Computed values

Task: estimate the DFT-r2SCAN result for Ca2MnPd3Sb4 (space group P-4m2).
Answer: log moment slope with log volume 0.35 and hydrostatic bulk modulus 78.1 GPa

Q: What does r2SCAN+U give for Fe(SO4)2 (space group R3, No. 146)?
A: The mean Bader charge (Fe) is 2.09 e, the mean Bader charge (S) is 4.12 e and the mean Bader charge (O) is -1.29 e.

Q: What does r2SCAN with HSE06 band edges give for a substitutional Fe impurity at the Zn site in Bi6ZnO7(PO4)2 (space group C2, No. 5)?
A: The transition level above valence band (+2/+1) is 0.77 eV, the transition level below conduction band (+2/+1) is 3.29 eV, the transition level above valence band (+1/0) is 2.79 eV, the transition level below conduction band (+1/0) is 1.27 eV, the transition level above valence band (0/-1) is 3.54 eV and the transition level below conduction band (0/-1) is 0.51 eV.

Task: estimate the derived from HSE06, and from the study of self-trapping (r2SCAN, with the carrier's self-interaction removed), with any spin-orbit correction result for Sr4Cu2O7 (space group Cmmm).
Answer: calculated band gap, with any spin-orbit shift, less the depth of the self-trapped electron's level 1.29 eV

Task: estimate the rev-vdW-DF2 result for tungsten dioxide (space group C2/c, No. 15).
Answer: volume 11.2 Å³/atom
Measurements on WO2 (P21/c) find a volume of 11.09 Å³/atom (diffraction).

Task: estimate the r2SCAN+U result for CrMoF6 (space group R-3, No. 148) (calculated at 600 K).
Answer: cubic forces at classical thermal displacements percent of harmonic 26, four phonon percent of heat carrying phonons scattering 15 and tunnelling percent of conductivity 9

Task: estimate the DFT-r2SCAN result for NaAgCu2Cl4 (space group I-42m, No. 121).
Answer: field gradient Vzz (Cu) 1.24 ×10²¹ V/m², field gradient's asymmetry (Cu) 0.00, quadrupole coupling size (Cu) 6.62 MHz, highest NQR line (Cu) 3.31 MHz, field gradient Vzz (Cl) -6.88 ×10²¹ V/m² and field gradient's asymmetry (Cl) 0.31

Q: What does DFT-r2SCAN give for InGeIrO6 (space group P-31c, No. 163)?
A: The rms displacement along one axis at 298 K (In) is 0.062 Å, the rms displacement along one axis at 298 K (Ge) is 0.061 Å, the rms displacement along one axis at 298 K (Ir) is 0.052 Å and the rms displacement along one axis at 298 K (O) is 0.072 Å.

Task: estimate the DFT-r2SCAN result for Ag2F3 (space group R-3c, No. 167).
Answer: width of hyperbolic range 0.07 eV and mean interband ε2 from 800 to 2500 nm 3.2

Task: estimate the DFT-r2SCAN result for Ca2RhPd3Ga4 (space group P-4m2, No. 115).
Answer: absorption of a small sphere in water (400 to 700 nm) 28 μm²/μm³ and absorption of a small sphere in water (700 to 1350 nm) 4.1 μm²/μm³

Q: What does HSE06 + spin-orbit coupling give for n-type conduction in Ca3BN3 (space group P4/mmm, No. 123)?
A: The Seebeck coefficient at 300 K (doping 1e+18 per cm³) is -377 μV/K, the Seebeck coefficient at 300 K (doping 1e+19 per cm³) is -189 μV/K and the Seebeck coefficient at 300 K (doping 1e+20 per cm³) is -57 μV/K.

Q: What does DFT-r2SCAN give for Ag4Al5 (space group C2/m, No. 12)?
A: The states at the Fermi level per eV per atom of its element (Ag 4d) is 0.074 and the states at the Fermi level per eV per atom of its element (Al 3p) is 0.27.

Q: What does DFT-r2SCAN give for Y3Al5S12 (space group Ia-3d)?
A: The nearest neighbours (Al–S) is 2.24 Å and the nearest neighbours (Y–S) is 2.86 Å.

Q: What does r2SCAN+rVV10 give for Fm-3m Co(111)/Fm-3m Rb2SnCl6(111) (remark: this method failed a lab check: work of separation)?
A: The work of separation is 0.746 J/m².

Q: What does DFT-r2SCAN give for BaSrZn2F8 (space group I-4, No. 82)?
A: The electron mass (in the ab plane) is 0.57 m_e and the electron mass (along c) is 0.58 m_e.

Q: What does DFT-r2SCAN give for MgIr4 (space group I4/m, No. 87)?
A: The shear modulus is 155 GPa, the Young's modulus is 390 GPa, the Poisson ratio is 0.26, the density is 18.3 g/cm³, the hydrostatic bulk modulus is 267 GPa and the universal anisotropy index is 0.30.

Q: What does r2SCAN+rVV10 give for Pm-3m ZrRu(100)/P-6m2 WC(10-10)?
A: The work of separation is 4.98 J/m², the shortest distance across is 2.19 Å and the contact potential is -1.15 eV.

Task: estimate the r2SCAN+rVV10 result for a random alloy of Cu2CdSnTe2.5S1.5 (space group I-42m).
Answer: mixing energy 28.9 meV/atom, interaction parameter 0.246 eV per shared site, density 5.77 g/cm³ and volume above Vegard's law -0.2 %

Task: estimate the DFT-r2SCAN result for Ba8Y4Cu12O27 (space group C2/m).
Answer: magnetisation 0.003 T and spin polarisation at Fermi level -4 %

Q: What does r2SCAN with HSE06 band edges give for interstitial La in La4SiO8 (space group Pnma) (in the growth that favours it most) (remark: further charges may be stable)?
A: The formation energy with Fermi level in mid gap is 2.88 eV.

Task: estimate the DFT-r2SCAN result for Hf2PdAl2 (space group P4/mbm).
Answer: permittivity at 633 nm (ε1) 5.1 and permittivity at 633 nm (ε2) 24

Task: estimate the DFT-HSE06 result for Eu4OBr6 (space group P63mc, No. 186).
Answer: electronic permittivity 3.75, refractive index 1.94, birefringence 0.019, reflectance below the gap 0.102 and electronic polarisability 34.8 Å³ per formula unit

Q: What does DFT-HSE06 give for YNi(SO4)(OH)3 (space group Pnma, No. 62)?
A: The calculated least direct gap is 5.71 eV.

Task: estimate the DFT-r2SCAN result for scheelite-type YVO4 (space group I41/a) (at 600 K).
Answer: cubic forces at classical thermal displacements percent of harmonic 20, four phonon percent of heat carrying phonons scattering 7 and tunnelling percent of conductivity 16

Q: What does r2SCAN+U give for CoMoF6 (space group R-3, No. 148)?
A: The mean Bader charge (Co) is 1.60 e, the mean Bader charge (Mo) is 2.66 e and the mean Bader charge (F) is -0.71 e.

Q: What does rVV10 give for C18H16N2O4 (space group P-1, No. 2) (at 3 GPa) (remark: doubtful)?
A: The mean electron mass is 2.55 m_e.

Task: estimate the DFT-r2SCAN result for Ca8Au2N3 (space group C2/m, No. 12).
Answer: nearest neighbours (Ca–N) 2.41 Å and nearest neighbours (Ca–Au) 2.95 Å

Task: estimate the r2SCAN+rVV10 result for ZnIrCl6 (space group C2, No. 5).
Answer: resistivity times mean free path along worst axis 77.8 ×10⁻¹⁶ Ω m² and spin polarisation of current -100 %

Task: estimate the DFT-HSE06 result for B2 cobalt aluminide (space group Pm-3m, No. 221).
Answer: density of states within about 0.4 eV of the Fermi level 0.233 states/eV per atom

Task: estimate the r2SCAN+rVV10 result for C2H3BF4LiN (space group P21/c).
Answer: hole mass (along b) 13 m_e, hole mass (at 7° from a) 16 m_e and hole mass (at 7° from the normal to the ab plane) 29 m_e

Q: What does DFT-r2SCAN give for CoNi2PtN (space group P4/mmm, No. 123)?
A: The elastic constant (C11) is 389 GPa, the elastic constant (C12) is 156 GPa, the elastic constant (C13) is 160 GPa, the elastic constant (C33) is 402 GPa, the elastic constant (C44) is 76.6 GPa and the elastic constant (C66) is 72.8 GPa.

Task: estimate the r2SCAN+U shifted to the HSE06 gap result for Na4MgNi4O10 (space group P1).
Answer: refractive index at long wavelengths 2.35, electronic permittivity 5.52, refractive index at 589 nm 2.73, birefringence at long wavelengths 0.416, birefringence at 589 nm 0.771 and onset of direct absorption at 1 per μm 2.08 eV